DFT results

Calculations on zinc gallate [Fd-3m] (temperature: 300) with Boltzmann equation in PET-MAD, on a structure that the potential relaxed and DFT didn't yield a coherence fraction κC/κL at 300 K (MLIP, BTE) of 4.00 %, a fraction of the scattering of heat-carrying phonons arising from four-phonon (4ph) processes at 300 K in a Boltzmann transport calculation with a machine learning interatomic potential (MLIP) of 4.0 %, a phonon mean free path at 50% cumulative lattice thermal conductivity at 300 K (BTE, machine-learning potential) of 114.0 nm, an aa component of the lattice thermal conductivity tensor at 300 K (phonon Boltzmann equation, ML interatomic potential) of 21.10 W/(m·K), a lattice thermal conductivity κb at 300 K from BTE calculations with an ML potential of 21.10 W/(m·K) and a lattice thermal conductivity κL in the c direction at 300 K from the phonon BTE with a machine learning interatomic potential of 21.10 W/(m·K). Measurements on it find a thermal conductivity of 22.1 W/(m K) (single crystal, 295 K, laser flash diffusivity).

Calculations on LaFe3IrSb12 (lanthanum iron iridium antimonide) [R-3] (temperature: 300) with Boltzmann equation in PET-MAD, on a structure that the potential relaxed and DFT didn't yield a coherence fraction κC/κL at 300 K (MLIP, BTE) of 11.94 %, a fraction of the scattering of heat-carrying phonons arising from four-phonon (4ph) processes at 300 K in a Boltzmann transport calculation with a machine learning interatomic potential (MLIP) of 14.2 %, a phonon mean free path at 50% cumulative lattice thermal conductivity at 300 K (BTE, machine-learning potential) of 10.4 nm, an aa component of the lattice thermal conductivity tensor at 300 K (phonon Boltzmann equation, ML interatomic potential) of 1.51 W/(m·K), a lattice thermal conductivity κb at 300 K from BTE calculations with an ML potential of 1.51 W/(m·K) and a lattice thermal conductivity κL in the c direction at 300 K from the phonon BTE with a machine learning interatomic potential of 1.76 W/(m·K).

Calculations on Cd3ZnS4 [P-43m] (temperature: 300) with Boltzmann equation in PET-MAD, on a structure that the potential relaxed and DFT didn't yield a coherence fraction κC/κL at 300 K (MLIP, BTE) of 1.48 %, a fraction of the scattering of heat-carrying phonons arising from four-phonon (4ph) processes at 300 K in a Boltzmann transport calculation with a machine learning interatomic potential (MLIP) of 26.5 %, a phonon mean free path at 50% cumulative lattice thermal conductivity at 300 K (BTE, machine-learning potential) of 140.7 nm, an aa component of the lattice thermal conductivity tensor at 300 K (phonon Boltzmann equation, ML interatomic potential) of 10.27 W/(m·K), a lattice thermal conductivity κb at 300 K from BTE calculations with an ML potential of 10.27 W/(m·K) and a lattice thermal conductivity κL in the c direction at 300 K from the phonon BTE with a machine learning interatomic potential of 10.27 W/(m·K).

With Boltzmann equation in PET-MAD, on a structure that the potential relaxed and DFT didn't, we obtain for AlSBr [P213] (temperature: 300) a coherence fraction κC/κL at 300 K (MLIP, BTE) of 34.00 %, a fraction of the scattering of heat-carrying phonons arising from four-phonon (4ph) processes at 300 K in a Boltzmann transport calculation with a machine learning interatomic potential (MLIP) of 13.0 %, a phonon mean free path at 50% cumulative lattice thermal conductivity at 300 K (BTE, machine-learning potential) of 11.2 nm, an aa component of the lattice thermal conductivity tensor at 300 K (phonon Boltzmann equation, ML interatomic potential) of 0.44 W/(m·K), a lattice thermal conductivity κb at 300 K from BTE calculations with an ML potential of 0.44 W/(m·K) and a lattice thermal conductivity κL in the c direction at 300 K from the phonon BTE with a machine learning interatomic potential of 0.44 W/(m·K).

Calculations on the Zr-Rh-Bi compound ZrRhBi [P63mc] (temperature: 300) with Boltzmann equation in PET-MAD, on a structure that the potential relaxed and DFT didn't yield a coherence fraction κC/κL at 300 K (MLIP, BTE) of 2.00 %, a fraction of the scattering of heat-carrying phonons arising from four-phonon (4ph) processes at 300 K in a Boltzmann transport calculation with a machine learning interatomic potential (MLIP) of 5.0 %, a phonon mean free path at 50% cumulative lattice thermal conductivity at 300 K (BTE, machine-learning potential) of 40.5 nm, an aa component of the lattice thermal conductivity tensor at 300 K (phonon Boltzmann equation, ML interatomic potential) of 4.83 W/(m·K), a lattice thermal conductivity κb at 300 K from BTE calculations with an ML potential of 4.83 W/(m·K) and a lattice thermal conductivity κL in the c direction at 300 K from the phonon BTE with a machine learning interatomic potential of 3.48 W/(m·K).